Simulation summary

Formula  Symmetry  Case  Theory  Result  measured
CrNbF₆  I4/mmm  -  r2SCAN+U  calculated least direct gap 0.94 eV  -
BaSr2Ge3S9  P-1  -  hybrid DFT (HSE06)  calculated least direct gap 3.41 eV; calculated band gap with spin-orbit coupling 3.39 eV  -
ZnSnSb2  I-42d  -  HSEsol  calculated least direct gap 0.59 eV  band gap = 0.4 eV (chalcopyrite, 298 K)
Sr₂Cu₂O₅  Pbam  -  hybrid DFT (HSE06)  calculated least direct gap 0.52 eV; calculated band gap with spin-orbit coupling 0.28 eV; calculated least direct gap with spin-orbit coupling 0.53 eV  -
GeTa(PO₄)₃  R3c  -  hybrid DFT (HSE06)  calculated least direct gap 5.61 eV; calculated band gap with spin-orbit coupling 5.51 eV; calculated least direct gap with spin-orbit coupling 5.51 eV  -
thallium(I) orthoborate (Tl₃BO₃)  P6₃/m  -  hybrid DFT (HSE06)  calculated least direct gap 2.23 eV; calculated band gap with spin-orbit coupling 2.07 eV; calculated least direct gap with spin-orbit coupling 2.21 eV  -
CsScGeI6  F-43m  -  hybrid DFT (HSE06)  calculated least direct gap 2.73 eV; calculated band gap with spin-orbit coupling 2.36 eV  -
KScH₂As₂O₈  C2/c  -  hybrid DFT (HSE06)  calculated least direct gap 6.27 eV  -
OsBr₂Cl₈  C2/m  -  hybrid DFT (HSE06)  calculated least direct gap 0.39 eV  -
K₂Na₃GaBr₆  C2/m  -  r2SCAN+rVV10  calculated least direct gap 3.75 eV  -
Ba4Nb6O19  I23  -  hybrid DFT (HSE06)  calculated least direct gap 2.54 eV; calculated band gap with spin-orbit coupling 2.52 eV  -
Ba₂TcO₄  I4/mmm  -  hybrid DFT (HSE06)  calculated least direct gap 3.07 eV; density 6.73 g/cm³; energy above competing phases -27 meV/atom  -
Li₂SrZnF₆  R3  -  hybrid DFT (HSE06)  calculated least direct gap 7.92 eV; calculated band gap with spin-orbit coupling 7.85 eV  -
FeO(SO₄)  C2/c  -  hybrid DFT (HSE06)  calculated least direct gap 1.90 eV  -
RbRuS₂  C2/c  -  hybrid DFT (HSE06)  calculated least direct gap 1.14 eV  -
C₂₁H₁₅BrO  Cc  -  hybrid DFT (HSE06)  calculated least direct gap 2.92 eV; calculated band gap with spin-orbit coupling 2.90 eV  -
MnInIBr₂  P2₁/m  -  hybrid DFT (HSE06)  calculated least direct gap 2.60 eV; calculated band gap with spin-orbit coupling 2.18 eV  -
orthorhombic Y₂TiO₅  Pnma  -  hybrid DFT (HSE06)  calculated least direct gap 5.33 eV; calculated band gap with spin-orbit coupling 5.20 eV  -
K₂Mn₃F₈  C2/m  -  hybrid DFT (HSE06)  calculated least direct gap 4.56 eV  -
Y2ZrS5  Pnma  -  hybrid DFT (HSE06)  calculated least direct gap 2.06 eV; calculated band gap with spin-orbit coupling 2.05 eV  -
cadmium telluride (CdTe)  P6₄22  -  hybrid DFT (HSE06)  calculated least direct gap 1.08 eV; calculated band gap with spin-orbit coupling 0.81 eV; calculated least direct gap with spin-orbit coupling 0.89 eV  CdTe (F-43m): band gap = 1.47 eV (300 K); CdTe (cubic, F-43m): band gap = 1.45 eV
Ag₂InGaS₄  I-4  -  hybrid DFT (HSE06)  calculated least direct gap 1.83 eV; calculated band gap with spin-orbit coupling 1.82 eV  -
YAgHg₂F₈  I422  -  DFT (r2SCAN)  calculated least direct gap 1.01 eV; calculated band gap with spin-orbit coupling 0.90 eV  -
rocksalt sodium bromide  -  at the r2SCAN+rVV10 geometry  DD-r2SCANH with spin-orbit coupling  calculated least direct gap 7.19 eV  optical gap = 6.7 eV (lowest absorption peak)
RbMgHF₂  P4/mmm  -  hybrid DFT (HSE06)  calculated least direct gap 7.03 eV; calculated band gap with spin-orbit coupling 6.92 eV  -
BiOSe  I4/mmm  -  hybrid DFT (HSE06)  calculated least direct gap 1.28 eV; calculated band gap with spin-orbit coupling 0.86 eV; calculated least direct gap with spin-orbit coupling 0.99 eV  -
vanadium dioxide(M1)  P2₁/c  -  GW (G₀W₀@HSE06)  calculated least direct gap 1.95 eV; calculated band gap with spin-orbit coupling 1.72 eV; distance between the two spins' valence tops 0.80 eV; distance between the two spins' conduction bottoms 0.72 eV; quasiparticle weight at valence top 0.73; quasiparticle weight at conduction bottom 0.74  band gap = 0.6 eV (monoclinic M1)
P4S6  P21/c  -  r2SCAN+rVV10  calculated least direct gap 2.42 eV  -
CaCe₂Se₄  I-42d  -  hybrid DFT (HSE06)  calculated least direct gap 2.61 eV  -
Rb₂FeCl₄  I4/mmm  -  hybrid DFT (HSE06)  calculated least direct gap 4.03 eV  -
LaCuCmO₄  I4mm  -  hybrid DFT (HSE06)  calculated least direct gap 2.09 eV  -
K₂LiGa₃F₁₂  R-3m  -  hybrid DFT (HSE06)  calculated least direct gap 7.90 eV; calculated band gap with spin-orbit coupling 7.77 eV  -